Reported measurements

- SnMo6Cl14 (Pn-3, Z = 4, 293 K, diffraction): volume of the conventional unit cell (measured) 2173 Å³, or 25.87 Å³ per atom
- Fe2GeO4 (spinel, Fd-3m, 56 atoms per cell, normal spinel): volume of the conventional unit cell (measured) 595 Å³, or 10.63 Å³ per atom
- SiC (carborundum I (B7), R3m, hexagonal axes, 30 atoms per cell): volume of the conventional unit cell (measured) 316.7 Å³, or 10.56 Å³ per atom